Computed values

| Compound | Symmetry | Case | Method | Remark | Result | measured |
|---|---|---|---|---|---|---|
| Ag(HF2)2F2 | C2/m | - | r2SCAN+rVV10 | - | electron density of states mass 33 m_e; effective density of conduction states at 300 K 4.7e+21 per cm³; distance to the next conduction band of its spin 0.33 eV; hole mass 5.0 m_e; hole mass within layers 5.2 m_e; hole density of states mass 7.4 m_e | - |
| hexagonal Ti4C3P | P63/mmc | - | DFT-r2SCAN | - | absorption of a small sphere in water (400 to 700 nm) 13 μm²/μm³; absorption of a small sphere in water (700 to 1350 nm) 5.0 μm²/μm³ | - |
| monoclinic Ti-Ta-W compound Ti2Ta3W2 | C2/m | - | DFT-r2SCAN | - | width of hyperbolic range 0.00 eV; mean interband ε2 from 800 to 2500 nm 46 | - |
| triclinic C14H18Ag2I4N2 | P-1 | - | r2SCAN+rVV10 shifted to the HSE06 gap | - | computed onset above band gap 0.21 eV; direct absorption at 589 nm 0.00 per μm; efficiency of an ideal solar cell 0.5 μm thick by direct absorption 7.4 % | - |
| Cd3Se2S | Cc | As on Se's site | r2SCAN+rVV10, against HSE06's band edges | - | defect's deepest level, from the nearer band edge 0.82 eV; defect's acceptor level, above the valence-band top 0.82 eV; defect's classical barrier to capture 0.28 eV; peak energy of the acceptor's emission 0.58 eV | - |
| Tb2S3 | Pnma | P on S's site, site 4c at 0.12 0.25 0.94 | DFT-HSE06 | 4f levels left out | transition level above valence band (+1/-1) 1.20 eV; transition level below conduction band (+1/-1) 0.13 eV | - |
| orthorhombic Bi | Cmce | - | r2SCAN+rVV10 | - | volume 35 Å³ per atom | Bi (R-3m): volume 35.39 Å³/atom (diffraction) |
| orthorhombic Ba-Zn-In compound BaZnIn4 | Cmcm | - | DFT-r2SCAN | - | field gradient Vzz (Ba) -2.50 ×10²¹ V/m²; field gradient's asymmetry (Ba) 0.37; quadrupole coupling size (Ba) 14.3 MHz; highest NQR line (Ba) 7.30 MHz; field gradient Vzz (Zn) 0.18 ×10²¹ V/m²; field gradient's asymmetry (Zn) 0.23 | - |
| quartz-type AlAsO4(01-12) | - | O termination above O, from the bulk band edges | DFT-r2SCAN | - | surface ionization energy 8.5 eV | - |
| AsI3 | R-3 | - | BLYP | it relaxed far from the starting structure | volume 190 Å³ per atom | volume 40.19 Å³/atom (diffraction) |
| K3Tb3HfS8 | R-3m | - | r2SCAN+rVV10 | - | distance to the next valence band 0.00 eV | - |
| rhombohedral Ca4Ag2Ge (calcium silver germanide) | R-3m | - | DFT-r2SCAN | - | absorption of a small sphere in water (400 to 700 nm) 34 μm²/μm³; absorption of a small sphere in water (700 to 1350 nm) 5.9 μm²/μm³ | - |
| orthorhombic RbLi2F3 (rubidium lithium fluoride) | Immm | - | PET-MAD-S 1.6 (machine-learned potential) | - | volume 12 Å³ per atom | - |
| tetragonal Ca2YW2O8(AsO4) | I41/a | - | DFT-r2SCAN | - | specific heat at 300 K 0.420 J/(g K) | - |
| orthorhombic Mg5(BO3)3F | Pnma | S-on-F substitution (S_F) | r2SCAN with HSE06 band edges | further charges may be stable | zero phonon line (electron capture at charge 0) 4.37 eV; relaxation energy (electron capture at charge 0) 1.35 eV; mean phonon energy (electron capture at charge 0) 79 meV; lower bound on the Huang Rhys factor (electron capture at charge 0) 17.1; emission peak if radiative (electron capture at charge 0) 3.02 eV | - |
| monoclinic La3Si2O7Cl3 | P21 | - | DFT-r2SCAN | signs depend on the cell's orientation | Pockels coefficient (r61) 0.49 pm/V; Pockels coefficient (r12) 0.11 pm/V | - |
| cubic Sc-Ni-Zn compound ScNi4Zn | F-43m | +1.5% biaxial strain in the (001) plane, other dimensions held | SG4 | - | computed band gap 0.0 eV | - |
| rhombohedral TlAl(CO3)2 | R-3 | - | DFT-r2SCAN | - | bulk modulus 72 GPa | - |
| rhombohedral In2Ga2S3Se | R3m | - | MACE-MPA-0 (machine-learned potential) | doubtful: it includes the strain energy of another functional's geometry | formation energy -0.6 eV per atom | - |
| Mg3MnO4 | Pmmm | +0.8% biaxial strain in the (010) plane | PET-OMat-S (machine-learned potential) | - | energy relative to the unstrained cell 1.090 meV/atom; mean in-plane stress, positive in tension 2.073 GPa | - |
| cubic Y3InB (yttrium indium boride) | Pm-3m | - | DFT-r2SCAN | - | colour CIELAB (L*) 67; colour CIELAB (a*) 8; colour CIELAB (b*) -18; colour CIELAB (C*) 20 | - |
| rhombohedral Sc-Mg-Pt-Ga compound Sc2MgPt4Ga | R-3m | - | DFT-r2SCAN | - | nearest neighbours (Pt–Ga) 2.73 Å; nearest neighbours (Sc–Pt) 2.74 Å; nearest neighbours (Mg–Pt) 2.78 Å | - |
| orthorhombic MgZn3O4 (magnesium zinc oxide) | Pmn21 | - | DFT-r2SCAN | - | band gap's slope at 300 K (by vibrations at a fixed lattice) -0.43 meV/K; band gap's zero point shift (by vibrations at a fixed lattice) -286 meV; band gap's shift at 300 K (by vibrations at a fixed lattice) -356 meV | - |
| tetragonal Nb-Co-Rh compound NbCo2Rh | P4/mmm | - | DFT-r2SCAN | - | bulk modulus 212 GPa | - |
| monoclinic K4AcPu3O12 (potassium actinium plutonium oxide) | C2/m | - | r2SCAN+U | - | energy above hull 50 meV/atom; density 6.63 g/cm³ | - |
| cubic NbO (100) on rhombohedral TlSbTe2 (10-11) | - | - | r2SCAN+rVV10 | this method failed a lab check: work of separation | work of separation 2.22 J/m² | - |
| tetragonal W-Fe-Ir compound W2FeIr9 | P4/mmm | - | DFT-r2SCAN | - | plasma frequency 4.03 eV; rms Fermi velocity 5.27 ×10⁵ m/s; resistivity times mean free path 17.1 ×10⁻¹⁶ Ω m²; lowest plasma frequency 3.68 eV; highest plasma frequency 4.20 eV; resistivity times mean free path along best axis 15.6 ×10⁻¹⁶ Ω m² | - |
| orthorhombic Ag2MgF4 (silver magnesium fluoride) | Cmmm | - | DFT-r2SCAN | - | electron mass (along a) 0.52 m_e; electron mass (along b) 0.53 m_e; electron mass (along c) 0.58 m_e | - |
| BaHgSe2 | Pmc21 | - | DFT-r2SCAN | - | lattice constant a 4.407 Å; lattice constant b 15.035 Å; lattice constant c 7.679 Å | a = 4.358, b = 14.881, c = 7.59 Å (153 K, diffraction, on the paper's own axes) |
| amorphous Sb50Se24As17S9 | - | - | r2SCAN+rVV10 | a learned potential made the glass; its conductivities tend to be high | Cahill-Pohl minimum thermal conductivity at 300 K 0.29 W/(m K); Cahill-Pohl minimum thermal conductivity at high temperature 0.30 W/(m K); longitudinal speed of sound 2.46 km/s; transverse speed of sound 1.34 km/s | - |
| triclinic C22H16N6O10Zn | P-1 | - | r2SCAN+rVV10 | - | electron effective mass 6.80 electron masses | - |
| trigonal TiNb2MoN4 (titanium niobium molybdenum nitride) | P3m1 | - | DFT-r2SCAN | - | lowest optical phonon at the zone centre (negative if imaginary) 132.4 cm⁻¹ | - |